First-principles data

DFT-HSE06 predicts that Li6O6Re (space group P-1, #2) has a largest magnitude of the magnetisation integrated over one Re-centred atomic sphere of 0.43 μ_B.

DFT-HSE06 predicts that Ba5O15Sr2Ta3 (space group I4, #79) has a largest magnitude of the magnetisation integrated over one O-centred atomic sphere of 0.23 μ_B.

DFT-HSE06 predicts that La2N4P (space group Pnma, #62) has a largest magnitude of the magnetisation integrated over one N-centred atomic sphere of 0.30 μ_B.

DFT-HSE06 predicts that Br9CaCr2Cs3 (space group P-3m1, #164) has a largest magnitude of the magnetisation integrated over one Cr-centred atomic sphere of 3.62 μ_B.

DFT-HSE06 gives Ag2Cl8K3Ni (space group P-3m1, #164) a largest magnitude of the magnetisation integrated over one Ni-centred atomic sphere of 1.50 μ_B and a largest magnitude of the magnetisation integrated over one Ag-centred atomic sphere of 0.10 μ_B.

DFT-HSE06 predicts that MgN2V (space group P2/c, #13) has a largest magnitude of the magnetisation integrated over one V-centred atomic sphere of 0.77 μ_B.

DFT-HSE06 predicts that Br8CdCo2Rb (space group R-3, #148) has a largest magnitude of the magnetisation integrated over one Co-centred atomic sphere of 2.68 μ_B and a largest magnitude of the magnetisation integrated over one Br-centred atomic sphere of 0.20 μ_B.

DFT-HSE06 gives Rb3Mo2Br9 (space group P63/mmc) a largest magnitude of the magnetisation integrated over one Mo-centred atomic sphere of 2.13 μ_B.

DFT-HSE06 predicts that Ni3O6Po (space group R3, #146) has a largest magnitude of the magnetisation integrated over one Ni-centred atomic sphere of 1.71 μ_B.

DFT-HSE06 gives F12Mn3Rb4Sr (space group Im-3m, #229) a largest magnitude of the magnetisation integrated over one Mn-centred atomic sphere of 4.19 μ_B.

DFT-HSE06 gives C22H26Br2CuN2O4 (space group P-1, #2) a largest magnitude of the magnetisation integrated over one Cu-centred atomic sphere of 0.71 μ_B.

DFT-HSE06 gives Sr3CoRuO6 (space group C2/c) a largest magnitude of the magnetisation integrated over one Co-centred atomic sphere of 2.63 μ_B, a largest magnitude of the magnetisation integrated over one Ru-centred atomic sphere of 1.15 μ_B and a largest magnitude of the magnetisation integrated over one O-centred atomic sphere of 0.16 μ_B.

DFT-HSE06 predicts that Co3Li2MnO8 (space group C2/m, #12) has a largest magnitude of the magnetisation integrated over one Mn-centred atomic sphere of 2.66 μ_B and a largest magnitude of the magnetisation integrated over one Co-centred atomic sphere of 1.05 μ_B.

DFT-HSE06 gives CaMnO12Sr3Ti3 (space group Pma2, #28) a largest magnitude of the magnetisation integrated over one Mn-centred atomic sphere of 2.59 μ_B.

DFT-HSE06 gives ZnCoAl4O8 (space group F-43m) a largest magnitude of the magnetisation integrated over one Co-centred atomic sphere of 2.51 μ_B.

DFT-HSE06 predicts that Ag2Cl6Li3 (space group C2/m, #12) has a largest magnitude of the magnetisation integrated over one Ag-centred atomic sphere of 0.21 μ_B.

DFT-HSE06 gives KLiRhCl6 (space group P312) a largest magnitude of the magnetisation integrated over one Rh-centred atomic sphere of 0.65 μ_B.

DFT-HSE06 gives Hg2ZnF8 (space group P-1) a largest magnitude of the magnetisation integrated over one Hg-centred atomic sphere of 0.34 μ_B and a largest magnitude of the magnetisation integrated over one F-centred atomic sphere of 0.18 μ_B.

DFT-HSE06 gives RbCoBr4 (space group I41/amd) a largest magnitude of the magnetisation integrated over one Co-centred atomic sphere of 2.88 μ_B and a largest magnitude of the magnetisation integrated over one Br-centred atomic sphere of 0.15 μ_B.

DFT-HSE06 predicts that Cl6CsFeSb (space group C2, #5) has a largest magnitude of the magnetisation integrated over one Fe-centred atomic sphere of 3.62 μ_B.

DFT-HSE06 predicts that CeCl5Na2 (space group Cmcm, #63) has a largest magnitude of the magnetisation integrated over one Ce-centred atomic sphere of 0.98 μ_B.

DFT-HSE06 predicts that K4CuV5O15Cl (space group P4) has a largest magnitude of the magnetisation integrated over one Cu-centred atomic sphere of 0.78 μ_B.

DFT-HSE06 gives Br4Cl2K2U (space group C2/m, #12) a largest magnitude of the magnetisation integrated over one U-centred atomic sphere of 1.88 μ_B.

DFT-HSE06 predicts that double perovskite CuIrLa2O6 (space group P2_1/c, #14) has a largest magnitude of the magnetisation integrated over one Cu-centred atomic sphere of 0.75 μ_B and a largest magnitude of the magnetisation integrated over one Ir-centred atomic sphere of 0.55 μ_B. In experiments on CuIrLa2O6 (triclinic double perovskite, P-1), the ordered moment is 0.69 μB (for Cu, 1.6 K, neutron powder diffraction) and the ordered moment is 0.45 μB (for Ir, 1.6 K, neutron powder diffraction).

DFT-HSE06 predicts that Mg2N3Tc (space group P-1, #2) has a largest magnitude of the magnetisation integrated over one Tc-centred atomic sphere of 0.59 μ_B.

DFT-HSE06 predicts that F6InMgMo (space group P-31c, #163) has a largest magnitude of the magnetisation integrated over one Mo-centred atomic sphere of 1.76 μ_B.

DFT-HSE06 gives KO5SiU (space group C2/c, #15) a largest magnitude of the magnetisation integrated over one U-centred atomic sphere of 0.87 μ_B.

DFT-HSE06 predicts that TlHgRuCl6 (space group C2) has a largest magnitude of the magnetisation integrated over one Ru-centred atomic sphere of 0.75 μ_B.

DFT-HSE06 predicts that Ba2N2Se (space group C2/c) has a largest magnitude of the magnetisation integrated over one N-centred atomic sphere of 0.26 μ_B.

DFT-HSE06 gives BaBr6KU (space group P-31c, #163) a largest magnitude of the magnetisation integrated over one U-centred atomic sphere of 2.79 μ_B.

DFT-HSE06 gives BiCoF6Rb (space group P3, #143) a largest magnitude of the magnetisation integrated over one Co-centred atomic sphere of 2.65 μ_B.

DFT-HSE06 predicts that Ag2Br8MnRb3 (space group P-3m1, #164) has a largest magnitude of the magnetisation integrated over one Mn-centred atomic sphere of 4.29 μ_B.